crystal; space group; system; functional; remark; result; measured
rhombohedral MgCdO2; R-3m; (10-17) surface plane, top layer a half-occupied layer of Cd, then O, from the bulk band edges; HSE06 hybrid DFT; -; surface ionization potential (IP) 5.39 eV; -
Sr4RhO6; R-3c; (02-21) surface, ending in O (out of Sr2O2) over O and Sr2Rh, from the bulk band edges; r2SCAN meta-GGA; -; surface ionization potential (IP) 3.65 eV; -
orthorhombic Ag2SnSe2S; Cmc21; (100) surface plane; r2SCAN meta-GGA; -; surface ionization potential (IP) 5.56 eV; -
LaGaOSe2; Pca21; (100) surface, ending in half a plane of La2Se2 over Se, from the bulk band edges; r2SCAN meta-GGA; -; surface ionization potential (IP) 4.91 eV; -
orthorhombic Ba2SnS3F2; Pnma; (111) surface plane, top layer 2 S, then a half-occupied layer of Sn, a half-occupied layer of S and Sn, from the bulk band edges; r2SCAN meta-GGA; -; surface ionization potential (IP) 6.43 eV; -
monoclinic Mg2Sc2MnS6; C2/m; (110) surface plane, 15.7 Å thick; optPBE-vdW; -; surface ionization potential (IP) 5.18 eV; -
trigonal GeAsTe3; P-31m; (10-13) surface plane, top layer Te, then Te, a half-occupied layer of Ge, Te, As, Te and Te, from the bulk band edges; HSE06 hybrid DFT; -; surface ionization potential (IP) 4.90 eV; -
RaF2; Fm-3m; (111) surface, 11.0 Å film; HSE06 hybrid DFT; -; surface ionization potential (IP) 8.38 eV; -
ZrSnS2Se2; -; sheet, +0.5% biaxial strain in its plane; r2SCAN meta-GGA; doubtful; ionization potential (IP) 6.47 eV; -
tetragonal Lu2Ge2O7; P41212; (101) surface plane, top layer O, then O, from the bulk band edges; HSE06 hybrid DFT; -; surface ionization potential (IP) 8.63 eV; -
BiB2O4F; P32; (2-1-11) surface, ending in O over BO, from the bulk band edges; HSE06 hybrid DFT; -; surface ionization potential (IP) 7.92 eV; -
KAgF4; I4/mcm; (112) surface, ending in F over 2 F, from the bulk band edges; HSE06 hybrid DFT; -; surface ionization potential (IP) 9.93 eV; -
hexagonal MgCuP; P63mc; (11-20) surface plane, 5.9 Å thick; vdW-DF2; doubtful: the cells may differ in a second way, such as a distortion that only some of them made, so their differences needn't come from the stated change; surface ionization potential (IP) 5.07 eV; -
monoclinic Ga4TiO8; C2/m; (71-1) surface plane, top layer Ga4TiO8, then Ga4TiO8, from the bulk band edges; r2SCAN meta-GGA; -; surface ionization potential (IP) 7.91 eV; -
post-perovskite Fe2O3; Cmcm; (001) surface, ending in half a plane of FeO over O, from the bulk band edges; HSE06 hybrid DFT; -; surface ionization potential (IP) 6.90 eV; Fe2O3 (hematite (alpha, corundum type), R-3c): surface ionisation energy = 6.6 eV (film, photoelectron spectroscopy)
orthorhombic Ba2PtO3; Immm; (110) surface plane, top layer O, then Ba2PtO2, from the bulk band edges; HSE06 hybrid DFT; -; surface ionization potential (IP) 4.46 eV; -
rhombohedral Gd6IrO12; R-3; (10-11) surface plane, top layer O, then O and Gd, from the bulk band edges; r2SCAN meta-GGA; -; surface ionization potential (IP) 5.81 eV; -
triclinic BaAg2GeSeS3; P1; (11-1) surface plane, top layer Ag, then SeS, from the bulk band edges; r2SCAN+rVV10; -; surface ionization potential (IP) 4.65 eV; -
CuCd2InSe4; Cm; (010) surface, 6.3 Å film; GGA-PBEsol; -; surface ionization potential (IP) 4.90 eV; -
monoclinic Ag2In2Se3S; C2; (110) surface plane, top layer S, then In, from the bulk band edges; HSE06 hybrid DFT; -; surface ionization potential (IP) 6.22 eV; -
monoclinic Cu2B2SeS3; C2; (20-1) surface plane, top layer Cu, then S, from the bulk band edges; r2SCAN meta-GGA; -; surface ionization potential (IP) 4.77 eV; -
monoclinic Sb6S4Se2Te3; Cm; 2D sheet, layer count 1; r2SCAN+D3(BJ); doubtful; surface ionization potential (IP) 5.12 eV; -
monoclinic PrAl3(BO3)4; C2/c; (10-2) surface plane, top layer O (out of 3 O), then a half-occupied layer of B4O6, 2 O (out of 3 O) and PrAl3, from the bulk band edges; HSE06 hybrid DFT; 4f levels left out; surface ionization potential (IP) 9.05 eV; -
monoclinic CdV4O11; C2/m; (101) surface plane; r2SCAN meta-GGA; -; surface ionization potential (IP) 7.58 eV; -